Calculated properties

ZnSnSb2 in I-42d | HSE06 hybrid DFT | theoretical least direct gap: 0.58 eV | theoretical band gap with spin-orbit coupling: 0.32 eV | theoretical least direct gap with spin-orbit coupling: 0.32 eV [experiment: band gap 0.4 eV (chalcopyrite), band gap 0.4 eV]
Cu3VSe2S2 in Cmm2, No. 35 | HSE06 hybrid DFT | theoretical least direct gap: 2.16 eV | theoretical band gap with spin-orbit coupling: 1.77 eV
Cs3RbAu2Bi2 in Pm, No. 6 | HSE06 hybrid DFT | theoretical least direct gap: 1.39 eV | theoretical band gap with spin-orbit coupling: 1.37 eV | theoretical least direct gap with spin-orbit coupling: 1.42 eV
CsCuS4 in P212121 | HSE06 hybrid DFT | theoretical least direct gap: 2.87 eV | theoretical band gap with spin-orbit coupling: 2.84 eV
CuCdAlTe3 in Cm, No. 8 | HSE06 hybrid DFT | theoretical least direct gap: 1.52 eV
Na2SnGeO4 in Pmn21 | HSE06 hybrid DFT | theoretical least direct gap: 3.90 eV | theoretical band gap with spin-orbit coupling: 3.80 eV | theoretical least direct gap with spin-orbit coupling: 3.87 eV
AgHg2F6 in P42/mnm, No. 136 | r2SCAN meta-GGA | theoretical least direct gap: 0.89 eV | theoretical band gap with spin-orbit coupling: 0.79 eV
Cs2AsTe3 in P21/c, No. 14 | HSE06 hybrid DFT | theoretical least direct gap: 1.52 eV | theoretical band gap with spin-orbit coupling: 1.36 eV | theoretical least direct gap with spin-orbit coupling: 1.46 eV
Li2MoSiN4 in I-4, No. 82 | HSE06 hybrid DFT | theoretical least direct gap: 3.24 eV | theoretical band gap with spin-orbit coupling: 3.11 eV
K2MnO4 in Pnma | r2SCAN+U | theoretical least direct gap: 0.27 eV
Li2NiCl5 in Cmcm, No. 63 | HSE06 hybrid DFT | theoretical least direct gap: 1.25 eV
Tl3Mg2Cl7 in Cmmm, No. 65 | HSE06 hybrid DFT | theoretical least direct gap: 4.71 eV | theoretical band gap with spin-orbit coupling: 4.24 eV | theoretical least direct gap with spin-orbit coupling: 4.47 eV
Al5GeV3SiO16 in P1, No. 1 | HSE06 hybrid DFT | theoretical least direct gap: 3.03 eV | density: 4.54 g/cm³ | energy above competing phases: 78 meV/atom
Ba2MnTiSe6 in P-3m1, No. 164 | HSE06 hybrid DFT | theoretical least direct gap: 0.17 eV
Th7Sc3Pt7Au3Pb7Sn3 in R3m, No. 160 | r2SCAN+rVV10 | theoretical least direct gap: 0.22 eV
Cs2PCl7 in Fm-3m | HSE06 hybrid DFT | theoretical least direct gap: 2.35 eV | theoretical band gap with spin-orbit coupling: 1.85 eV
BiVSbO6 in C2/c, No. 15 | r2SCAN+U | theoretical least direct gap: 0.83 eV | theoretical band gap with spin-orbit coupling: 0.76 eV
CsTaWO6 in Imma, No. 74 | HSE06 hybrid DFT | theoretical least direct gap: 4.33 eV | theoretical band gap with spin-orbit coupling: 4.10 eV | theoretical least direct gap with spin-orbit coupling: 4.25 eV [experiment: CsTaWO6 (defect pyrochlore, Fd-3m): optical gap 3.8 eV (powder, undoped)]
CaAgScSe3 in P21/m, No. 11 | HSE06 hybrid DFT | theoretical least direct gap: 1.44 eV | theoretical band gap with spin-orbit coupling: 1.28 eV
Cs2AgFeCl6 in Fm-3m | HSE06 hybrid DFT | theoretical least direct gap: 2.17 eV
Li2InRhO4 in P2/m, No. 10 | HSE06 hybrid DFT | theoretical least direct gap: 3.21 eV | theoretical band gap with spin-orbit coupling: 3.21 eV
Sr2YCoO5 in P1, No. 1 | r2SCAN+U | theoretical least direct gap: 2.67 eV
RbLi7Si2O8 in C2/m, No. 12 | HSE06 hybrid DFT | theoretical least direct gap: 6.76 eV | theoretical band gap with spin-orbit coupling: 6.71 eV
CsLi2Br3 in Pbcn | HSE06 hybrid DFT | theoretical least direct gap: 5.76 eV | theoretical band gap with spin-orbit coupling: 5.63 eV | theoretical least direct gap with spin-orbit coupling: 5.63 eV